We ran PBEsol on AlB2-type ZrB2 [P6/mmm] and found that its average linear thermal expansion coefficient at 300 K is 4.652 ppm/K, its Grüneisen parameter at 300 K is 1.329, its constant-pressure heat capacity at 300 K is 48.18 J/(mol K) and its entropy at 298.15 K is 34.92 J/(mol K). In the lab, it shows a linear thermal expansion coefficient of 5.9 10⁻⁶/K (AlB2 type (C32), ceramic), a heat capacity of 48.24 J/(mol K) (298.15 K, adiabatic calorimetry) and a standard entropy of 35.84 J/(mol K) (C32).
When zinc-blende GaP [F-43m] is calculated with PBEsol, the average linear thermal expansion coefficient at 300 K is 4.886 ppm/K, the Grüneisen parameter at 300 K is 0.690, the constant-pressure heat capacity at 300 K is 43.74 J/(mol K) and the entropy at 298.15 K is 52.58 J/(mol K). Experiment gives it a linear thermal expansion coefficient of 5.3 10⁻⁶/K (cubic), a Grüneisen parameter of 0.76 (high-temperature value, thermal expansion), a heat capacity of 44.1 J/(mol K) (zincblende, 298.15 K) and a standard entropy of 50.5 J/(mol K) (298.15 K, adiabatic calorimetry).
When LuRu [Pm-3m] is calculated with PET-OMAD-S (machine-learned potential), the average linear thermal expansion coefficient at 300 K is 10.06 ppm/K, the Grüneisen parameter at 300 K is 1.752, the constant-pressure heat capacity at 300 K is 49.20 J/(mol K) and the entropy at 298.15 K is 79.96 J/(mol K).
We ran PBEsol on ordered Zr0.75Ti0.25C [Pm-3m] and found that its average linear thermal expansion coefficient at 300 K is 6.100 ppm/K, its Grüneisen parameter at 300 K is 1.707, its constant-pressure heat capacity at 300 K is 37.66 J/(mol K) and its entropy at 298.15 K is 31.94 J/(mol K).
When Mg2Si [Fm-3m] is calculated with PBEsol, the average linear thermal expansion coefficient at 300 K is 13.96 ppm/K, the Grüneisen parameter at 300 K is 1.345, the constant-pressure heat capacity at 300 K is 68.58 J/(mol K) and the entropy at 298.15 K is 76.47 J/(mol K). Measurements on Mg2Si (Fm-3m) find a linear thermal expansion coefficient of 14.8 10⁻⁶/K (CaF2 type), a Grüneisen parameter of 1.17 (polycrystal, 295 K, macroscopic value from thermal expansion and calorimetry), a heat capacity of 67.9 J/(mol K) (298 K) and a standard entropy of 18 cal/(mol K) (298 K).
We ran PBEsol on stishovite (SiO2) and found that its average linear thermal expansion coefficient at 300 K is 4.181 ppm/K, its Grüneisen parameter at 300 K is 1.218, its constant-pressure heat capacity at 300 K is 42.36 J/(mol K) and its entropy at 298.15 K is 24.756 J/(mol K). Measurements on it find a linear thermal expansion coefficient of 8 10⁻⁶/K (stishovite, along a, 291 to 773 K), a Grüneisen parameter of 1.6 (stishovite, zero-pressure value, from shock and thermal expansion data), a heat capacity of 42.99 J/(mol K) (298.15 K, evaluated compilation) and a standard entropy of 24 J/(mol K) (polycrystal, 298.15 K, thermal relaxation calorimetry).
When Ag [Fm-3m] (9 GPa) is calculated with PET-OMAD-S (machine-learned potential), the average linear thermal expansion coefficient at 300 K is 13.65 ppm/K, the Grüneisen parameter at 300 K is 2.529, the constant-pressure heat capacity at 300 K is 24.73 J/(mol K) and the entropy at 298.15 K is 37.06 J/(mol K). In the lab, Ag (Fm-3m) at ambient pressure shows a linear thermal expansion coefficient of 19.2 10⁻⁶/K (293 K, selected literature value) and a standard entropy of 10.2 cal/(mol K) (298 K, heat capacity integration). In the lab, Ag (fcc, Fm-3m) at ambient pressure shows a Grüneisen parameter of 2.4 (298 K, from expansion, compressibility and heat capacity) and a heat capacity of 25.4 J/(mol K) (298 K).
When rock-salt ScSe is calculated with PBEsol, the average linear thermal expansion coefficient at 300 K is 14.70 ppm/K, the Grüneisen parameter at 300 K is 2.001, the constant-pressure heat capacity at 300 K is 49.24 J/(mol K) and the entropy at 298.15 K is 69.24 J/(mol K).
We ran PBEsol on CsCl-type YTl and found that its average linear thermal expansion coefficient at 300 K is 16.47 ppm/K, its Grüneisen parameter at 300 K is 1.935, its constant-pressure heat capacity at 300 K is 51.36 J/(mol K) and its entropy at 298.15 K is 99.20 J/(mol K).
We ran PET-OMAD-S (machine-learned potential) on Y3Mg2Tl [P-3m1] and found that its average linear thermal expansion coefficient at 300 K is 15.59 ppm/K, its Grüneisen parameter at 300 K is 1.431, its constant-pressure heat capacity at 300 K is 146.82 J/(mol K) and its entropy at 298.15 K is 246.06 J/(mol K).
When Ru3OsSi4 [Im-3m] is calculated with PBEsol, the average linear thermal expansion coefficient at 300 K is 7.590 ppm/K, the Grüneisen parameter at 300 K is 2.216, the constant-pressure heat capacity at 300 K is 179.28 J/(mol K) and the entropy at 298.15 K is 191.52 J/(mol K).
When CsCl-type LuCd [Pm-3m] is calculated with PBEsol, the average linear thermal expansion coefficient at 300 K is 12.48 ppm/K, the Grüneisen parameter at 300 K is 1.478, the constant-pressure heat capacity at 300 K is 51.00 J/(mol K) and the entropy at 298.15 K is 97.46 J/(mol K).
When CsI [Fm-3m] is calculated with PBEsol, the average linear thermal expansion coefficient at 300 K is 40.31 ppm/K, the Grüneisen parameter at 300 K is 1.642, the constant-pressure heat capacity at 300 K is 52.60 J/(mol K) and the entropy at 298.15 K is 126.20 J/(mol K). Experimentally, CsI (CsCl type, Pm-3m) has a standard entropy of 30 cal/(mol K) (298 K). Experimentally, CsI (Pm-3m) has a linear thermal expansion coefficient of 50 10⁻⁶/K (298 to 323 K), a Grüneisen parameter of 2 (298.15 K, thermodynamic) and a heat capacity of 52.8 J/(mol K) (298 K).
We ran PET-OMAD-S (machine-learned potential) on face-centered cubic Au (12 GPa) and found that its average linear thermal expansion coefficient at 300 K is 10.82 ppm/K, its Grüneisen parameter at 300 K is 2.870, its constant-pressure heat capacity at 300 K is 25.02 J/(mol K) and its entropy at 298.15 K is 43.74 J/(mol K). As measured, Au (Fm-3m) at ambient pressure has a linear thermal expansion coefficient of 14.2 10⁻⁶/K (298 K, CRC Handbook value), a Grüneisen parameter of 2.9 (298 K, from compiled expansion) and a heat capacity of 25.4 J/(mol K) (298.15 K, evaluated compilation). As measured, Au (fcc, Fm-3m) at ambient pressure has a standard entropy of 47.4 J/(mol K) (298 K).
We ran PBE on KF [Fm-3m] and found that its average linear thermal expansion coefficient at 300 K is 35.92 ppm/K, its Grüneisen parameter at 300 K is 1.616, its constant-pressure heat capacity at 300 K is 49.96 J/(mol K) and its entropy at 298.15 K is 68.86 J/(mol K). In experiments on it, the linear thermal expansion coefficient is 31 10⁻⁶/K (rock-salt), the Grüneisen parameter is 1.48 (expansion), the heat capacity is 49.04 J/(mol K) (298 K) and the standard entropy is 66.6 J/(mol K) (298.15 K, evaluated compilation).
We ran PET-OMAD-S (machine-learned potential) on ordered YSb0.75P0.25 [Pm-3m] and found that its average linear thermal expansion coefficient at 300 K is 15.14 ppm/K, its Grüneisen parameter at 300 K is 2.043, its constant-pressure heat capacity at 300 K is 49.24 J/(mol K) and its entropy at 298.15 K is 75.96 J/(mol K).
We ran PET-OMAD-S (machine-learned potential) on AlB2-type HfB2 [P6/mmm] and found that its average linear thermal expansion coefficient at 300 K is 4.858 ppm/K, its Grüneisen parameter at 300 K is 1.147, its constant-pressure heat capacity at 300 K is 50.55 J/(mol K) and its entropy at 298.15 K is 45.63 J/(mol K). In the lab, it shows a linear thermal expansion coefficient of 5.5 10⁻⁶/K (AlB2 type, 298 to 1273 K), a heat capacity of 49.45 J/(mol K) (AlB2 type) and a standard entropy of 10.2 cal/(mol K) (298 K).
We ran PET-OMAD-S (machine-learned potential) on ordered Al0.75In0.25 [Pm-3m] and found that its average linear thermal expansion coefficient at 300 K is 2.421 ppm/K, its Grüneisen parameter at 300 K is 0.223, its constant-pressure heat capacity at 300 K is 23.83 J/(mol K) and its entropy at 298.15 K is 37.20 J/(mol K).
When rock-salt LiCl is calculated with PET-OMAD-S (machine-learned potential), the average linear thermal expansion coefficient at 300 K is 46.30 ppm/K, the Grüneisen parameter at 300 K is 2.059, the constant-pressure heat capacity at 300 K is 49.90 J/(mol K) and the entropy at 298.15 K is 58.22 J/(mol K). Measurements on it find a linear thermal expansion coefficient of 44 10⁻⁶/K (rocksalt, 293 K), a Grüneisen parameter of 1.639 (rock salt, 300 K, from measured expansion, bulk modulus and Cp, ultrasonic pulse), a heat capacity of 48 J/(mol K) (298.15 K, evaluated compilation) and a standard entropy of 59.33 J/(mol K) (298.15 K).
We ran PBEsol on chalcopyrite LiGaTe2 and found that its average linear thermal expansion coefficient at 300 K is 9.252 ppm/K, its Grüneisen parameter at 300 K is 0.620, its constant-pressure heat capacity at 300 K is 93.48 J/(mol K) and its entropy at 298.15 K is 154.04 J/(mol K). In the lab, it shows a linear thermal expansion coefficient of 9.8 10⁻⁶/K (chalcopyrite, 303 to 563 K, variable-temperature powder XRD).
We ran PBEsol on BaAl4 [Fmmm] (remark: doubtful: differences from other cells or methods may come from unequal k-meshes, smearings or other settings) and found that its average linear thermal expansion coefficient at 300 K is 13.82 ppm/K, its Grüneisen parameter at 300 K is 1.365, its constant-pressure heat capacity at 300 K is 116.35 J/(mol K) and its entropy at 298.15 K is 151.90 J/(mol K).
When Li3Ag [Pm-3m] is calculated with PBEsol, the average linear thermal expansion coefficient at 300 K is 34.51 ppm/K, the Grüneisen parameter at 300 K is 1.246, the constant-pressure heat capacity at 300 K is 93.16 J/(mol K) and the entropy at 298.15 K is 117.28 J/(mol K).
We ran PET-OMAD-S (machine-learned potential) on ordered Zr0.25Ti0.75O2 [C222] and found that its average linear thermal expansion coefficient at 300 K is 5.763 ppm/K, its Grüneisen parameter at 300 K is 1.176, its constant-pressure heat capacity at 300 K is 57.09 J/(mol K) and its entropy at 298.15 K is 55.29 J/(mol K).
We ran PBEsol on c-BN and found that its average linear thermal expansion coefficient at 300 K is 1.626 ppm/K, its Grüneisen parameter at 300 K is 0.825, its constant-pressure heat capacity at 300 K is 16.232 J/(mol K) and its entropy at 298.15 K is 6.720 J/(mol K). In the lab, it shows a linear thermal expansion coefficient of 3.5 10⁻⁶/K (zincblende, 273 to 673 K) and a heat capacity of 16.28 J/(mol K) (cubic (zincblende), 300 K). In the lab, BN (phase not stated) shows a standard entropy of 14.81 J/(mol K) (298.15 K).
When rock-salt KH is calculated with PBEsol (remark: doubtful), the average linear thermal expansion coefficient at 300 K is 36.21 ppm/K, the Grüneisen parameter at 300 K is 1.131, the constant-pressure heat capacity at 300 K is 39.18 J/(mol K) and the entropy at 298.15 K is 50.36 J/(mol K). Measurements on it find a linear thermal expansion coefficient of 36 10⁻⁶/K (300 to 673 K) and a heat capacity of 37.91 J/(mol K) (B1, 298 K).
When fcc Ir [Fm-3m] is calculated with LDA, the average linear thermal expansion coefficient at 300 K is 5.871 ppm/K, the Grüneisen parameter at 300 K is 2.442, the constant-pressure heat capacity at 300 K is 24.79 J/(mol K) and the entropy at 298.15 K is 34.56 J/(mol K). Experiment gives it a linear thermal expansion coefficient of 6.6 10⁻⁶/K (fcc, 293 K), a Grüneisen parameter of 1.97, a heat capacity of 24.9 J/(mol K) (fcc, 298 K) and a standard entropy of 36.4 J/(mol K) (fcc, 298 K).
We ran PET-OMAD-S (machine-learned potential) on alpha-Ta and found that its average linear thermal expansion coefficient at 300 K is 7.844 ppm/K, its Grüneisen parameter at 300 K is 1.825, its constant-pressure heat capacity at 300 K is 24.64 J/(mol K) and its entropy at 298.15 K is 43.26 J/(mol K). When it is measured, the linear thermal expansion coefficient is 6.6 10⁻⁶/K (fibre), the Grüneisen parameter is 1.75 (bcc), the heat capacity is 25.3 J/(mol K) (bcc, 298 K) and the standard entropy is 42 J/(mol K) (cubic).
When NaI [Fm-3m] (2 GPa) is calculated with PET-OMAD-S (machine-learned potential), the average linear thermal expansion coefficient at 300 K is 31.01 ppm/K, the Grüneisen parameter at 300 K is 1.755, the constant-pressure heat capacity at 300 K is 50.96 J/(mol K) and the entropy at 298.15 K is 90.88 J/(mol K). When NaI (Fm-3m) at ambient pressure is measured, the heat capacity is 54.4 J/(mol K) (1858 data) and the standard entropy is 98.53 J/(mol K) (298 K). When NaI (NaCl structure, Fm-3m) at ambient pressure is measured, the linear thermal expansion coefficient is 45.5 10⁻⁶/K (290 K, optical interference). When NaI (rock salt, Fm-3m) at ambient pressure is measured, the Grüneisen parameter is 1.715 (single crystal, 295 K, thermodynamic).
We ran PET-OMAD-S (machine-learned potential) on Hf4Si3GeS4 [I-42m] and found that its average linear thermal expansion coefficient at 300 K is 7.633 ppm/K, its Grüneisen parameter at 300 K is 1.387, its constant-pressure heat capacity at 300 K is 270.7 J/(mol K) and its entropy at 298.15 K is 322.3 J/(mol K).
When rock-salt TiC [Fm-3m] is calculated with PBEsol, the average linear thermal expansion coefficient at 300 K is 5.463 ppm/K, the Grüneisen parameter at 300 K is 1.546, the constant-pressure heat capacity at 300 K is 34.18 J/(mol K) and the entropy at 298.15 K is 24.08 J/(mol K). Experimentally, it has a linear thermal expansion coefficient of 7.6 10⁻⁶/K (cubic), a heat capacity of 33.8 J/(mol K) (NaCl type) and a standard entropy of 24.7 J/(mol K) (cubic, 298 K).
We ran PBEsol on ordered Ta0.25Nb0.75C [Pm-3m] and found that its average linear thermal expansion coefficient at 300 K is 5.310 ppm/K, its Grüneisen parameter at 300 K is 1.877, its constant-pressure heat capacity at 300 K is 37.20 J/(mol K) and its entropy at 298.15 K is 35.58 J/(mol K).
We ran PET-OMAD-S (machine-learned potential) on K4H3F [Pm-3m] (remark: doubtful) and found that its average linear thermal expansion coefficient at 300 K is 48.85 ppm/K, its Grüneisen parameter at 300 K is 1.551, its constant-pressure heat capacity at 300 K is 168.48 J/(mol K) and its entropy at 298.15 K is 228.96 J/(mol K).